DFT results

Calculations on SrZnO2 (space group I-42d, No. 122) with DFT-r2SCAN yield a field gradient Vzz (Sr) of 10.3 ×10²¹ V/m², a field gradient's asymmetry (Sr) of 0.00, a quadrupole coupling size (Sr) of 76.1 MHz, a highest NQR line (Sr) of 12.7 MHz, a field gradient Vzz (Zn) of 6.65 ×10²¹ V/m² and a field gradient's asymmetry (Zn) of 0.00.

Calculations on La2IrGa3 (space group Fmmm, No. 69) with DFT-r2SCAN yield an electrons per atom (filled shells, La 5d) of 2.0, a band centre from the Fermi level (filled shells, La 5d) of -2.26 eV, an electrons per atom (filled shells, La 4f) of 0.2, a band centre from the Fermi level (filled shells, La 4f) of -1.46 eV, an electrons per atom (filled shells, Ir 5d) of 8.0 and a band centre from the Fermi level (filled shells, Ir 5d) of -2.37 eV.

Calculations on Na2MoO4 (space group Fd-3m) with r²SCAN+U yield a net magnetic moment of 0.00 μB per atom.

Calculations on Ba2AuZn4Ge3 (space group P-4m2) with DFT-r2SCAN yield a states at the Fermi level per eV per atom of its element (Ba 5d) of 0.51, a states at the Fermi level per eV per atom of its element (Au 5d) of 0.060, a states at the Fermi level per eV per atom of its element (Zn 3d) of 0.010, a states at the Fermi level per eV per atom of its element (Ge 4s) of 0.017 and a states at the Fermi level per eV per atom of its element (Ge 4p) of 0.38.

Calculations on Fe3Si (space group Pm-3n, No. 223) with DFT-PBEsol yield a volume of 10.9 Å³ per atom. When Fe3Si (Fm-3m) is measured, the volume is 11.34 Å³/atom (diffraction).

With DFT-r2SCAN, we obtain for CaYRh2 (space group Fm-3m, No. 225) a permittivity at 633 nm (ε1) of -5.7 and a permittivity at 633 nm (ε2) of 9.2.

With DFT-r2SCAN, we obtain for Sc5Mg4Zn2 (space group Pbam) a resistivity times mean free path along worst axis of 39.3 ×10⁻¹⁶ Ω m² and a spin polarisation of current of -6 %.

Calculations on B20 OsSi with DFT-r2SCAN yield a density of 13.46 g/cm³ and a cohesive energy of 6.77 eV/atom. As measured, OsSi (P213) has a density of 13.71 g/cm³ (FeSi type).

With DFT-HSE06, we obtain for Na2Fe2OTe2 (space group I4/mmm, No. 139) a largest spin moment on one atom of 3.537 μB.

With DFT-HSE06, we obtain for HfZr4Se10 (space group P-3m1, No. 164) (+2% uniaxial strain along [11-20]) a calculated band gap of 0.98 eV.

With r²SCAN+rVV10 with HSE06 band edges, we obtain for the V_Se defect in AgBi2Se3Cl (space group P21/m, No. 11) (site 2e at 0.69 0.25 0.59) (remark: further charges may be stable) a zero phonon line (electron capture at charge +1) of 0.85 eV and a relaxation energy (electron capture at charge +1) of 0.89 eV.

Calculations on P63/mmc Ta3AlC2(0001) on Fm-3m MnS(100) with r²SCAN+rVV10 with HSE06 band edges (remark: this method failed a lab check: a barrier's change between two metals on one substrate) yield an electron barrier of 0.81 eV and a hole barrier of 2.01 eV.